Calculated properties

With r2SCAN+rVV10, we obtain for BiSBr [Pmmn, orthorhombic] (NSP calculation) a heat of formation of -0.59 eV atom⁻¹. In experiments on BiSBr (Pnma), the formation enthalpy is -168 kJ/mol, or -0.581 eV per atom (at 298 K, from decomposition pressures).

Calculations on HgZn3Se4 [Pmm2, orthorhombic] with HSE yield a heat of formation of -0.73 eV atom⁻¹.

With r²SCAN, we obtain for K3Al2V3O12 [Ia-3d, cubic] a heat of formation of -2.67 eV atom⁻¹.

With PET-OMat-S (machine-learned potential), we obtain for ScInAl2N4 [R3m, rhombohedral] a heat of formation of -0.93 eV atom⁻¹.

With r²SCAN, we obtain for melilite-type Ca2MgSi2O7 a heat of formation of -3.22 eV atom⁻¹. Experimentally, it has a formation enthalpy of -926.2 kcal/mol (akermanite, 298 K).

With r²SCAN, we obtain for Ba2AuAs [Cmcm, orthorhombic] a heat of formation of -1.04 eV atom⁻¹.

With GGA-PBE, we obtain for LuScBr3Cl3 [R3, rhombohedral] a heat of formation of -2.01 eV atom⁻¹.

With r²SCAN, we obtain for Ti2RuC [P4/mmm, tetragonal] a heat of formation of -0.70 eV atom⁻¹.